Calculated properties

ZB InP
functional: GW (G0W0 from PBE)
calculated E_gap: 1.20 eV
measured: band gap = 1.3 eV (sphalerite)

hexagonal ordered CdS0.5Se0.5 (P-6m2)
functional: WC
calculated E_gap: 0.00 eV

trigonal Ba3Cl13KSn3 (P3)
functional: HSEsol
calculated E_gap: 4.51 eV

HfAlCN (P3m1)
functional: PBEsol
calculated E_gap: 0.20 eV

Ga-I
functional: WC
calculated E_gap: 0.00 eV
measured: band gap = 0 eV (a metal, no gap)

Mn4Rh2PdAu (Immm)
functional: r2SCAN
calculated E_gap: 0.00 eV

monoclinic Fr2O3Po (P2_1/c)
functional: an optimally tuned hybrid with spin-orbit coupling
calculated E_gap: 5.18 eV

orthorhombic ordered Ge0.25Si0.75(001) (Cmcm), 5.9 Å film, hydrogen-capped
functional: PBEsol
calculated E_gap: 1.42 eV

Mg2Si (Fm-3m), +1% biaxial strain in the (110) plane
functional: r2SCAN
calculated E_gap: 0.40 eV
measured: unstrained Mg2Si (cubic, Fm-3m): band gap = 0.77 eV

rhombohedral O3RuTi (R3c)
functional: PBE
calculated E_gap: 0.42 eV

tetragonal BaLi2Se4Sn (I-42m)
functional: HSE06
calculated E_gap: 2.61 eV
measured: band gap = 2.18 eV (tetragonal)

zincblende CdTe
functional: HSE06
calculated E_gap: 1.60 eV
measured: band gap = 1.45 eV (cubic)

Pb2ZrHfO6 (P4/mmm)
functional: HSE06
calculated E_gap: 3.49 eV

trigonal B2InN3 (P3m1)
functional: rev-vdW-DF2
calculated E_gap: 0.00 eV

CuY (Pm-3m)
functional: LDA
calculated E_gap: 0.00 eV
measured: band gap = 0 eV (B2 (CsCl type), a metal, no gap)

tetragonal AuLaNa2O3 (P4/mmm)
functional: r2SCAN
calculated E_gap: 1.64 eV

monoclinic F6Rb3Tl (P2_1/c)
functional: r2SCAN
calculated E_gap: 4.48 eV

cubic BAs (F-43m)
functional: WC
calculated E_gap: 1.10 eV
measured: band gap = 1.83 eV (zincblende, single crystal, UV-Vis transmission)

Mg2SiS4 (Pnma)
functional: r2SCAN
calculated E_gap: 3.62 eV

NaBaAs (P63/mmc)
functional: HSE06
calculated E_gap: 1.13 eV

K2ZnO2 (I4/mmm)
functional: r2SCAN
calculated E_gap: 2.52 eV

rhombohedral InTe (R3m), atomically thin sheet, 1 layer
functional: LDA
calculated E_gap: 1.66 eV
measured: InTe (P63/mmc): band gap = 1.8 eV (film, 2 layers, scanning tunnelling spectroscopy)

Na4CdAs2 (R-3m)
functional: HSE06
calculated E_gap: 1.08 eV

tetragonal Cu4MgScSi4 (P4/mmm), no spin
functional: r2SCAN
calculated E_gap: 0.00 eV

Ba2CoO3 (C2/m)
functional: r2SCAN+U
calculated E_gap: 2.50 eV

trigonal Hf3S4Se2 (P-3m1)
functional: HSE06
calculated E_gap: 0.92 eV

tetragonal LiSi (I4_1/a)
functional: HSE06
calculated E_gap: 0.22 eV

Mo2Fe2N (P4/mmm)
functional: LDA
calculated E_gap: 0.00 eV

monoclinic ClLiO2 (C2/m)
functional: HSE06
calculated E_gap: 4.65 eV

hexagonal Ba3Nb2O9Sr (P6_3/mmc)
functional: HSE06
calculated E_gap: 4.96 eV

monoclinic Na2O6RuTa (P2_1/c)
functional: HSE06
calculated E_gap: 1.27 eV

polar orthorhombic O2Zr, -3% uniaxial strain along [010]
functional: HSE06@PBE
calculated E_gap: 5.77 eV
measured: O2Zr (phase not stated): band gap = 5.8 eV (gate oxide)